Calculated properties

formula & space group & case & theory & result & experimental value \\
\hline
GaNi$_{2}$Dy & Pna2$_{1}$ & - & r²SCAN & mass density 9.28 g/cm³; E$_{hull}$ (compound itself excluded from the hull) 15 meV per atom; electronic DOS g(E$_{F}$) 0.69 per eV per atom & - \\
MgAgGa & P$\bar{6}$2m & - & r²SCAN & formation energy from the elements -0.16 eV/atom & - \\
B3 magnesium oxide & - & - & r²SCAN & piezoelectric d coefficient for hydrostatic loading 0.0 pC/N; largest shear piezoelectric strain constant 8.9 pC/N; maximum thickness-shear electromechanical coupling coefficient k² 12.2 %; figure of merit for sensing in a substrate-clamped film 15.6 GV/m & - \\
CdSn2F6·6H2O & P-1 & - & r2SCAN+rVV10 & d$_{NN}$(O–H) 0.98 Å; d$_{NN}$(H–F) 1.63 Å; d$_{NN}$(Sn–F) 2.07 Å; d$_{NN}$(Cd–O) 2.26 Å & - \\
V6NiGa & Pm-3 & - & r²SCAN & average Bader volume of V 11.8 Å³; average Bader volume of Ni 15.9 Å³; average Bader volume of Ga 16.8 Å³ & - \\
Li2ZnSiS4 & I-4 & - & GGA-PBEsol & wavenumber of the lowest-lying optical phonon at the Brillouin zone centre (negative if imaginary) 104.7 cm⁻¹; average ε$_{∞}$ 4.811; zero-frequency electronic refractive index (directional average) 2.193; linear birefringence (e-ray index minus o-ray index) 0.063 & - \\
Ba$_{3}$Mg$_{7}$In$_{4}$ & C2/m & - & r²SCAN & per-atom electron population of the occupied Ba(5p) states 6.0; barium 5p band centre (filled states only, Fermi level at zero) -13.76 eV; per-atom electron population of the occupied In(5s) states 1.7; indium 5s band centre (filled states only, Fermi level at zero) -5.37 eV; per-atom electron population of the occupied In(5p) states 3.6; indium 5p band centre (filled states only, Fermi level at zero) -1.47 eV & - \\
V$_{2}$MoO$_{8}$ & Cmm2 & +2% equibiaxial strain in (010), other strain components zero & PET-OMAD-S (machine-learned potential) & energy relative to the unstrained structure 6.262 meV per atom; average in-plane normal stress (+ tensile, − compressive) 3.723 GPa & - \\
α-manganese(II,III) oxide & - & - & HSE & elastic stiffness coefficient c$_{33}$ 161 GPa; elastic stiffness coefficient c$_{44}$ 56.4 GPa; elastic stiffness coefficient c$_{66}$ 27.2 GPa & - \\
MoO3 & Pna21 & holes & HSE06 with spin–orbit coupling & S (300 K, doping 1e+18 cm⁻³) 771 uV/K; S (300 K, doping 1e+19 cm⁻³) 573 uV/K; S (300 K, doping 1e+20 cm⁻³) 378 uV/K; S (300 K, doping 1e+21 cm⁻³) 197 uV/K & - \\
ErMg (100)/Ru (10$\bar{1}$0) interface, fit 2 & - & - & r2SCAN+rVV10 & work of separation 4.25 J m⁻²; minimum distance across the interface d$_{min}$ 2.51 Å; contact potential difference Φ(ErMg) − Φ(Ru) -1.75 eV & - \\
Ba$_{2}$SrO(O$_{2}$)$_{2}$ & I4/mmm & - & r²SCAN & average volume per atom 17.0 Å^3/atom & - \\
B3 magnesium telluride & - & - & WC & theoretical E$_{g}$ (direct) 2.295 eV & band gap 3.6 eV \\
Fe$_{2}$Am$_{2}$O$_{3}$Se$_{2}$ & I4/mmm & - & HSE & theoretical E$_{g}$ 1.58 eV & - \\
K$_{5}$HF$_{4}$ & R$\bar{3}$m & - & HSE & theoretical E$_{g}$ 4.59 eV & - \\
In$_{0.125}$Ga$_{0.875}$As$_{0.0625}$P$_{0.9375}$/AlP heterostructure grown on Al$_{0.75}$Ga$_{0.25}$P(001) & - & - & HSE06 with spin–orbit coupling & barrier height for electrons going from In$_{0.125}$Ga$_{0.875}$As$_{0.0625}$P$_{0.9375}$ to AlP -0.573 eV; barrier height for holes going from In$_{0.125}$Ga$_{0.875}$As$_{0.0625}$P$_{0.9375}$ to AlP 0.722 eV; theoretical band gap E$_{g}$ of In$_{0.125}$Ga$_{0.875}$As$_{0.0625}$P$_{0.9375}$ 2.089 eV; theoretical band gap E$_{g}$ of AlP 2.239 eV & - \\
YBiO$_{4}$ & I4$_{1}$/a & - & r2SCAN shifted to the HSE06 gap & theoretical absorption onset energy minus bandgap 0.07 eV; optical absorption edge at 10 μm⁻¹ (direct transitions only) 3.08 eV; linear absorption coefficient (direct transitions, 589 nm) 0.00 per μm; ideal solar cell efficiency η (thickness L = 0.5 μm, direct absorption) 11.2 % & - \\
C$_{18}$H$_{16}$MnN$_{5}$O$_{4}$ & P$\bar{1}$ & - & r2SCAN with spin–orbit coupling & MAE per unit volume 0.23 MJ/m³; MAE 0.59 meV per magnetic atom & - \\
ErSb (100)/Rb$_{2}$TeCl$_{6}$ (100) interface & - & - & r2SCAN+rVV10 & minimum distance across the interface d$_{min}$ 2.48 Å; dipole-induced potential shift at the interface 0.43 eV & - \\
YSc$_{5}$N$_{6}$ & C2/m & - & r²SCAN & stiffness matrix element C$_{44}$ 151 GPa; stiffness matrix element C$_{55}$ 152 GPa; stiffness matrix element C$_{66}$ 156 GPa; stiffness matrix element C$_{15}$ 9.6 GPa; stiffness matrix element C$_{25}$ -11.8 GPa; stiffness matrix element C$_{35}$ -0.4 GPa & - \\
ZrNbGa$_{4}$ & P6/mmm & - & PET-OMat-S (machine-learned potential) & average volume per atom 17.2 Å^3/atom & - \\
Sc3NTe3 & P21/c & - & r²SCAN & theoretical min. direct gap 0.85 eV; theoretical band-gap energy (incl. SOC) 0.70 eV & - \\
NbPSe & Immm & - & r²SCAN & formation energy from the elements -0.83 eV/atom & - \\
AlGe & Cm & - & r²SCAN & Al 3p contribution to N(E$_{F}$) in states per eV per Al atom 0.074; Ge 4s contribution to N(E$_{F}$) in states per eV per Ge atom 0.028; Ge 4p contribution to N(E$_{F}$) in states per eV per Ge atom 0.24 & - \\